Simulation summary

Zn$_2$Ga$_3$AlIn$_2$ (Immm, No. 71); DFT-r2SCAN; formation energy per atom: 0.2 eV atom⁻¹
B2 RhAl (Pm-3m); DFT-HSE06; formation energy per atom: -1.3 eV atom⁻¹; vs experiment: formation enthalpy = -212.7 kJ/mol (powder, direct synthesis calorimetry)
SnMoO4 (I41md); revTPSS (remark: doubtful: it includes the strain energy of another functional's geometry); formation energy per atom: -1.7 eV atom⁻¹
Mg$_2$Mn$_2$SeTe$_3$ (P-4m2, No. 115); DFT-HSE06 (remark: not the ground state); formation energy per atom: -0.9 eV atom⁻¹
Cu$_3$TaTe$_2$S$_2$ (Cmm2, No. 35); DFT-r2SCAN; formation energy per atom: -0.5 eV atom⁻¹
Mo$_7$C$_2$ (Cmcm, No. 63); DFT-r2SCAN; formation energy per atom: 0.0 eV atom⁻¹
anglesite (PbSO$_4$); DFT-r2SCAN; formation energy per atom: -1.6 eV atom⁻¹; vs experiment: formation enthalpy = -919.94 kJ/mol (anglesite, 298 K)
InSnSbS (R3m, No. 160); r2SCAN+rVV10; formation energy per atom: -0.3 eV atom⁻¹
La$_2$S$_2$Te (Immm, No. 71); DFT-PBEsol; formation energy per atom: -2.0 eV atom⁻¹
Na$_2$AgAuSe$_2$ (P-6m2, No. 187); DFT-HSE06; formation energy per atom: -0.7 eV atom⁻¹
BaPd3Sb2 (C2/m); r2SCAN+rVV10; formation energy per atom: -0.7 eV atom⁻¹
BaSn2O3 (C2/c); LAK (remark: doubtful: it includes the strain energy of another functional's geometry); formation energy per atom: -2.1 eV atom⁻¹
In4AsSb3 (R3m); DFT-r2SCAN; formation energy per atom: -0.3 eV atom⁻¹
V$_2$Co$_3$Pt$_4$ (C2/m, No. 12); DFT-r2SCAN; formation energy per atom: -0.4 eV atom⁻¹
LaCu2Al (P63/mmc); DFT-r2SCAN; formation energy per atom: -0.3 eV atom⁻¹
ordered In$_{0.5}$Al$_{0.5}$Si (P4/mmm, No. 123); DFT-PBEsol; formation energy per atom: 0.3 eV atom⁻¹
Ni$_2$CuIn (Fm-3m, No. 225); DFT-HSE06; formation energy per atom: -0.1 eV atom⁻¹
Sc$_2$CoAl$_4$Ge$_2$ (I4/mmm, No. 139); MS-B86bl (remark: doubtful: it includes the strain energy of another functional's geometry); formation energy per atom: -0.6 eV atom⁻¹
Cs$_2$AgBaBr$_5$ (Cmc2$_1$, No. 36); r2SCAN+rVV10; formation energy per atom: -1.8 eV atom⁻¹
ilmenite LiNbO$_3$; rev-vdW-DF2; formation energy per atom: -2.7 eV atom⁻¹; vs experiment: LiNbO3 (rhombohedral, R3c): formation enthalpy = -1342 kJ/mol (powder, 298 K, oxide melt solution calorimetry with thermochemical cycle)
Cd$_2$BeO$_3$ (P6$_3$mc, No. 186); DFT-r2SCAN; formation energy per atom: -1.7 eV atom⁻¹
AgGaSnO4 (I-4); SevenNet-0 (machine-learned potential); formation energy per atom: -1.3 eV atom⁻¹
Zr$_3$FeRh$_2$ (P4/mmm, No. 123); DFT-r2SCAN; formation energy per atom: -0.6 eV atom⁻¹
ordered Mg$_{0.5}$Hg$_{0.5}$Se (R3m, No. 160); r2SCAN+rVV10; formation energy per atom: -0.8 eV atom⁻¹
Ta3Ru4 (Pnma); DFT-r2SCAN; formation energy per atom: -0.4 eV atom⁻¹
LuNiC$_2$ (Amm2, No. 38); DFT-r2SCAN; formation energy per atom: -0.4 eV atom⁻¹
Hf$_4$WN$_4$ (I4/m, No. 87); DFT-r2SCAN; formation energy per atom: -1.6 eV atom⁻¹
KOsCl$_6$ (R-3, No. 148); r2SCAN+rVV10; formation energy per atom: -1.1 eV atom⁻¹
YZn$_5$ (P6/mmm, No. 191); DFT-HSE06; formation energy per atom: -0.3 eV atom⁻¹
Pt2Mo-type MoNi$_2$; r2SCAN+rVV10; formation energy per atom: 0.0 eV atom⁻¹
CdHgSeTe (P3m1, No. 156); PET-OMat-S (machine-learned potential); formation energy per atom: -0.3 eV atom⁻¹
K$_2$NaIrH$_6$ (Fm-3m, No. 225); DFT-r2SCAN; formation energy per atom: -0.5 eV atom⁻¹